Calculations on Ba1 Zn1 (space group Cmcm, No. 63) with DFT-PBEsol yield a volume of 32.9 Å³/atom.
With PET-OMAD-S+D3(BJ) (machine-learned potential), we obtain for Ge1 O4 Si1 (space group Cmmm, No. 65) a volume of 8.5 Å³/atom.
Calculations on Al1 Ga4 Ni5 (space group P4/mmm, No. 123) with DFT-r2SCAN yield a volume of 11.9 Å³/atom.
In experiments on Cs2 F6 Ga1 Li1 (P-3m1), the volume is 17.20 Å³/atom (diffraction). With DFT (LDA), we obtain for Cs2 F6 Ga1 Li1 (space group Fm3̄m, No. 225) a volume of 14.3 Å³/atom.
With DFT-r2SCAN, we obtain for Al3 As3 In1 N1 (space group Pmm2, No. 25) a volume of 20.0 Å³/atom.
Calculations on Nb8 Sn1 (space group I4/mmm, No. 139) with DFT-r2SCAN yield a volume of 18.5 Å³/atom.
Calculations on Ge4 Po1 S1 Te2 (space group Fmm2, No. 42) (biaxially strained by +0.8% in the (001) plane) with DFT-r2SCAN yield a volume of 27.5 Å³/atom.
With DFT-r2SCAN, we obtain for Ga2 Pd1 Sc6 (space group Immm, No. 71) a volume of 20.9 Å³/atom.
Calculations on Ge1 Ti6 (space group C2/m, No. 12) (nonmagnetic calculation) with DFT-r2SCAN yield a volume of 16.6 Å³/atom.
With DFT-r2SCAN, we obtain for Al3 C1 Zr5 (space group P6₃/mcm, No. 193) a volume of 18.7 Å³/atom.
Calculations on Ga1 Mo6 Si1 (space group Pm3̄, No. 200) with HSE03 yield a volume of 14.6 Å³/atom.
With r²SCAN+rVV10, we obtain for Ba1 Cl6 Na2 Pb1 (space group R3, No. 146) a volume of 28.2 Å³/atom.
With r²SCAN+rVV10, we obtain for Cs3 Se3 Tl1 (space group C2/m, No. 12) a volume of 41.4 Å³/atom.
With DFT-r2SCAN, we obtain for Ga2 Ge1 Mg1 N4 (space group Pmn2₁, No. 31) a volume of 11.5 Å³/atom.
Calculations on Ru1 S24 Ti7 (space group Cm, No. 8) with r²SCAN+rVV10 yield a volume of 18.7 Å³/atom.
Calculations on Al1 Au3 Pd4 (space group I4/mmm, No. 139) with HISS+SOC yield a volume of 15.6 Å³/atom.
Calculations on Cs4MgZn5Te8 (space group P-42m) with DFT-r2SCAN yield a volume of 34.9 Å³/atom.
With DFT-r2SCAN, we obtain for Mo1 Ni2 Pd5 (space group Pbam, No. 55) a volume of 13.9 Å³/atom.
With MS0, we obtain for ScAlN2 (space group P-4m2) (at 4 GPa) a volume of 12.2 Å³/atom.
With r²SCAN+D3(BJ), we obtain for SnH2Br2 (space group C2/c) a volume of 23.1 Å³/atom.
As measured, SnO2 (P42/mnm) has a volume of 11.91 Å³/atom (diffraction). Calculations on rutile SnO₂ with r²SCAN+rVV10 yield a volume of 12.0 Å³/atom.
Calculations on Sr2AlTaO6 (space group R-3m) with DFT-HSE06 yield a volume of 11.9 Å³/atom.
Calculations on Ag3 Au1 (space group P6₃/mmc, No. 194) with PET-OMAD-S (machine-learned potential) yield a volume of 16.7 Å³/atom.
With DFT-r2SCAN, we obtain for Na1 O4 Rb1 Se1 (space group P6₃, No. 173) a volume of 18.9 Å³/atom.
Calculations on Hf4ZrCo5 (space group P4/mmm) with DFT-r2SCAN yield a volume of 16.0 Å³/atom.
Measurements on Ba (Im-3m) find a volume of 62.50 Å³/atom (5 K, diffraction). Calculations on Ba (space group Cmcm) with DFT-r2SCAN yield a volume of 66.1 Å³/atom.
With DFT-r2SCAN, we obtain for Co7 Ni1 Si16 (space group Fm3̄m, No. 225) a volume of 12.5 Å³/atom.
Calculations on C1 Fe2 Si2 Zr2 (space group C2/m, No. 12) with DFT-r2SCAN yield a volume of 14.0 Å³/atom.
With optB86b-vdW, we obtain for chalcopyrite CdSiP₂ a volume of 21.3 Å³/atom.
Calculations on Sr3AcV2O8 (space group C2) with r²SCAN+U yield a volume of 13.6 Å³/atom.
With DFT-r2SCAN, we obtain for LaNi4Sb12 (space group Im-3) a volume of 23.5 Å³/atom.
Calculations on Bi2 S2 Se1 (space group R3m, No. 160) with r²SCAN+D3(BJ) yield a volume of 27.0 Å³/atom.